Compound  Space group  System  Functional  Remark  Result  experiment
Ru1 Te1 Ti1  F-43m  -  r2SCAN meta-GGA  -  average atomic basin volume of titanium from Bader analysis 11.1 Å³; average atomic basin volume of ruthenium from Bader analysis 20.4 Å³; average atomic basin volume of tellurium from Bader analysis 25.3 Å³  -
chalcopyrite CdSiSb2  -  -  r2SCAN+rVV10  -  κph,a (300 K, r2SCAN BTE) 5.96 W/m-K; lattice contribution to the thermal conductivity along b at 300 K (Boltzmann transport, r2SCAN meta-GGA) 5.96 W/m-K; lattice contribution to the c-axis thermal conductivity at 300 K from Boltzmann transport theory at the r2SCAN level 5.45 W/m-K; phonon mean free path at 50% cumulative lattice thermal conductivity at 300 K (BTE, r2SCAN) 165.7 nm; average lattice thermal conductivity κL at 300 K without isotope scattering (Boltzmann transport equation, r2SCAN) 5.89 W/m-K; 4-phonon to total scattering rate ratio for heat-carrying modes (phonon BTE, r2SCAN, 300 K) 20.7 %  -
bixbyite scandia  -  holes in the valence band  r2SCAN + SOC  -  Seebeck coefficient α for a doping density of 1e+18/cm³ at 300 K 759 μV K⁻¹; Seebeck coefficient α for a doping density of 1e+19/cm³ at 300 K 561 μV K⁻¹; Seebeck coefficient α for a doping density of 1e+20/cm³ at 300 K 363 μV K⁻¹; Seebeck coefficient α for a doping density of 1e+21/cm³ at 300 K 168 μV K⁻¹  -
Au1 Ca2 N1 Ni1  P4/mmm  -  r2SCAN meta-GGA  -  unscreened free-carrier plasma energy ħω_p 3.60 eV; lowest principal unscreened plasma frequency 2.71 eV; lowest-energy plasmon 8.35 eV; solar absorptivity of the opaque material 48 %; VLT (10 nm film) 35 %; width of the hyperbolic frequency range 0.00 eV  -
Cu2 O3 Si1  P2_12_12_1  -  HSE06 hybrid DFT  -  calculated electronic band gap 1.66 eV  -
amorphous (Ta2O5)0.37(GeO2)0.356(TiO2)0.274  -  -  r2SCAN+rVV10  a learned potential made the glass  harmonic cV at 100 K 0.152 kJ/(kg K); harmonic cV at 150 K 0.226 kJ/(kg K); harmonic cV at 200 K 0.284 kJ/(kg K); harmonic cV at 250 K 0.329 kJ/(kg K); harmonic cV at 300 K 0.363 kJ/(kg K); harmonic cV at 400 K 0.409 kJ/(kg K)  -
amorphous Ge13Ga7Te80  -  -  r2SCAN+rVV10  a learned potential made the glass; this method failed its lab check; its conductivities tend to be low  AF thermal conductivity at 600 K 0.125 W/m-K  -
Y2GeO5  C2/c  ion: Cu, by: interstitial, directions: 1  HSE06 (on a learned potential's structures, which DFT didn't relax again where its forces were small, with any size correction from that potential's own relaxations, and in HSE06's lattice)  -  HSE06 migration barrier of interstitial Cu along the lowest-energy path 0.72 eV  -
K1 O8 Os2 Rb1  I-4m2  -  r2SCAN meta-GGA  -  energy above the convex hull 43 meV per atom; crystal binding energy relative to isolated atoms 4.74 eV atom⁻¹; crystallographic density Dx 4.31 g/cm3; energy of formation including the spin-orbit interaction -1.357 eV atom⁻¹  -
AlB2-type MnB2  P6/mmm  Li substituting for Mn, 1 in 8  HISS  not the ground state  N(E) within ~0.4 eV of EF 0.178 states/eV per atom; spin polarisation near the Fermi level 44.87 %; M_tot per cell 23 μB; largest atomic spin magnetic moment 3.697 μB  -
Pb7 Sn3  C2/m  (001)-plane biaxial strain: +1%  PET-OMAD-S (machine-learned potential)  -  softest optical mode frequency at q = 0 (negative if unstable) 21.69 cm⁻¹  -
Ge4 Si1 Sn7  P3m1  -  PET-OMat-S (machine-learned potential)  -  softest optical mode frequency at q = 0 (negative if unstable) 23.15 cm⁻¹  -
Mg7Si8O22(O2)  C2/m  -  r2SCAN meta-GGA  -  K0 93 GPa  -
F12 Na5 V3  P-62m  -  r2SCAN+U  -  EFG tensor eigenvalue Vzz for V 4.19 ×10²¹ V/m²; EFG asymmetry parameter η at the V site 0.38; absolute value of the nuclear quadrupole coupling constant of vanadium 5.27 MHz; highest nuclear quadrupole resonance frequency of vanadium 1.11 MHz  -
hexaindium heptasulfide  P2_1/m  -0.8% [010] uniaxial strain  HSE06 hybrid DFT  -  calculated electronic band gap 0.83 eV  unstrained In6S7 (P21/m): band gap 0.93 eV (optical band-edge spectroscopy)
Cs2 F6 I1 Rb1  P-1  -  r2SCAN shifted to the HSE06 gap  -  refractive index n (λ → ∞) 1.56; high-frequency dielectric constant 2.43; index of refraction at 589 nm 1.58; Δn (long-wavelength limit) 0.134; refractive-index anisotropy at 589 nm 0.144; Abbe number 47  -
Ca1 Ce2 Cs2 Se6  C2/m  -  r2SCAN+rVV10  -  ΔHf -1.87 eV atom⁻¹  -
S7 Ti1 V2  P2_1/m  -  r2SCAN+rVV10  -  V/N 19.2 Å³ per atom  -
Mn3 O13 P3 Sr1  P2_1/m  -  r2SCAN+U shifted to the HSE06 gap  -  calculated absorption onset relative to the band gap 0.30 eV; absorption coefficient at 589 nm from direct transitions 0.00 per μm; photovoltaic efficiency limit of a 0.5 μm film from direct optical transitions 7.5 %  -
Ag1 O2 Sr1  C2/m  -  DFT (PBEsol)  without LO-TO splitting  top zone-centre optical mode 525 cm⁻¹  -
Lu2 Mo1 W1  P4mm  lattice parameters set to Sc2WMo values  r2SCAN meta-GGA  -  N(E) within ~0.2 eV of EF 0.660 states/eV per atom; average band velocity magnitude at EF 4.047 10⁵ m/s; direction-averaged ωp 4.208 eV; basal-plane Drude plasma energy ħω_p 4.497 eV; ωp ∥ c 3.562 eV; ρ0λ averaged over transport directions 13.35 10⁻¹⁶ Ω m²  -
B9 Ba3 O18 Sc1  P6_3/m  -  r2SCAN shifted to the HSE06 gap  -  n(E ⊥ c) at 589 nm 1.71; index of refraction for c-polarized light (589 nm) 1.63  -
Ag1 Bi1 Br6 Pb1  P-31c  -  r2SCAN+rVV10  -  ΔHf -0.79 eV atom⁻¹  -
Al1 Fe1 O5 Ti1  Cmc2_1  -  r2SCAN+U  -  mean force-constant self-term for Fe 285 N/m; mean force-constant self-term for Al 279 N/m; mean force-constant self-term for Ti 399 N/m; mean force-constant self-term for O 241 N/m  -